compound	space group	system	functional	remark	result	measured
MgLi2SiS2Se2	Pm	ordering with Pm symmetry, 58% of pairs unlike	LDA	doubtful: it includes the strain energy of another functional's geometry	formation energy -1.1 eV per atom	-
crystalline Ti3Zn/a-ZrO2	-	-	r2SCAN with HSE06 band edges	a learned potential made the glass; doubtful	hole barrier 4.134 eV	-
CaMnGe3	P6_3/mmc	-	r²SCAN	-	interband ε2 (3 eV) 19; interband ε2 (5 eV) 7.8	-
Zn3CoN	P4/mmm	under uniaxial strain of +1% in the [001] direction	r²SCAN	-	density of states within about 0.2 eV of the Fermi level 0.272 states/eV per atom; spin polarisation near the Fermi level -20.01 %; largest spin moment on one atom 0.928 μB; energy relative to the unstrained cell 1.039 meV/atom; uniaxial stress, positive in tension 2.631 GPa	-
BaLaGaO4	P212121	-	r²SCAN	signs depend on the cell's orientation	second-harmonic coefficient (d14) -0.72 pm/V	-
BaSrZr2O6	P4/mmm	-	r²SCAN	-	electron mass (in the ab plane) 0.57 m_e; electron mass (along c) 0.54 m_e	-
AgRhS2	P2_1/m	-	r²SCAN	-	density 5.90 g/cm³; energy above competing phases -28 meV/atom; cohesive energy 4.02 eV/atom	-
Sc5Pt4In	P4/mmm	-	r²SCAN	-	formation energy -1.2 eV per atom	-
Sr6Pt2Au	P-31m	biaxial ε∥ = +1.2%, (0001) plane	r²SCAN	-	energy relative to the unstrained cell 1.604 meV/atom; mean in-plane stress, positive in tension 0.550 GPa	-
Zn2CrV3O8	R-3	-	r2SCAN+U and HSE06	-	static dielectric constant 11	-
AcSBr	P4/nmm	-	vdW-DF2	-	lowest optical phonon at the zone centre (negative if imaginary) 54.86 cm⁻¹	-
In4AsP3	Amm2	sulfur-for-phosphorus substitution, 4d position, fractional coordinates 0, 0.25, 0.62	HSE06	-	transition level above valence band (+1/0) 1.10 eV; transition level below conduction band (+1/0) 0.00 eV	-
CsCl-type cadmium oxide	-	-	r2SCAN + SOC	The undoped crystal's own electrons and holes change the coefficient by 10 μV/K or more up to 10²¹ per cm³ at 300 K, up to 10²¹ at 600 K and up to 10²¹ at 900 K, and the second set's often at heavier doping and lower temperature too. Those values hang on the overlap, and on giving electrons and holes the same relaxation time. r2SCAN can close a real gap. HSE06 gives these bands no gap	undoped conductivity over relaxation time (300 K) 25 ×10¹⁸ per Ω m s; undoped conductivity over relaxation time (600 K) 29 ×10¹⁸ per Ω m s; undoped conductivity over relaxation time (900 K) 34 ×10¹⁸ per Ω m s	-
Sc4PSe3	Cmmm	-	r²SCAN	-	reflectance (450 nm) 21 %; reflectance (550 nm) 18 %; reflectance (633 nm) 28 %; reflectance (650 nm) 32 %	-
YOs2Si2	I4/mmm	-	r²SCAN	-	net magnetic moment 0.0 μB per atom	-
Y2MnZnC (001) surface	P4/mmm	Y2C-terminated, with MnZn beneath and, on the other side, MnZn-terminated, with Y2C beneath	r²SCAN	-	mean surface energy 1.60 J/m²; mean tensile surface stress averaged over directions 1.3 N/m	-
Ba3In2O6	I4/mmm	+1.5% shear deformation between [110] and [001]	BEEF-vdW	-	calculated band gap 0.9 eV	unstrained Ba3In2O6 (tetragonal, I4/mmm): band gap = 2.8 eV (powder)
melilite-type Ca2BeSi2O7	-	-	r²SCAN	-	bulk over shear modulus 1.77; longitudinal sound speed 8.14 km/s; transverse sound speed 4.62 km/s; mean sound speed 5.14 km/s; Debye temperature 680 K; minimum lattice thermal conductivity 1.9 W/(m K)	-
indium antimonate	Cmmm	-	r²SCAN	-	shear modulus 84.1 GPa; Young's modulus 219 GPa; Poisson ratio 0.30; density 6.76 g/cm³; hydrostatic bulk modulus 177 GPa; universal anisotropy index 2.1	InSbO4 (tetragonal, P42/mnm): density = 6.89 g/cm³ (calculated from lattice parameters)
GaAl7O12	R-3	-	r²SCAN	-	Frohlich mass (hole) 6.6 m_e; Frohlich mass (electron) 0.44 m_e	-
Y2Al3Si2	C2/m	-3.6% biaxial strain in the (100) plane	AM05	-	density of states within about 0.2 eV of the Fermi level 0.298 states/eV per atom	-
Mg2HgZnSe4	I-42m	-	r²SCAN	signs depend on the cell's orientation	second-harmonic coefficient (d14) -21.4 pm/V	-
ilmenite-type magnesium metagermanate	-	temperature: 300	Boltzmann equation in r2SCAN	-	mean lattice thermal conductivity at 300 K by the Boltzmann equation in r2SCAN 16.98 W/(m K); lattice thermal conductivity in r2SCAN at 300 K in the worst direction 14.7 W/(m K); ratio of the best direction's lattice thermal conductivity to the worst's at 300 K by the Boltzmann equation in r2SCAN 1.23; mean width of the phonons, as a share of their frequency, at 300 K by the Boltzmann equation in r2SCAN 1.16 %; share of the lattice thermal conductivity that is tunnelling between modes at 300 K by the Boltzmann equation in r2SCAN 2.14 %	-
BaGd2O3	P-3m1	-	AM05+U+SOC	not the ground state	density of states within about 0.2 eV of the Fermi level 0.342 states/eV per atom; largest spin moment on one atom 6.867 μB; largest orbital moment on one atom, in size 0.006 μB	-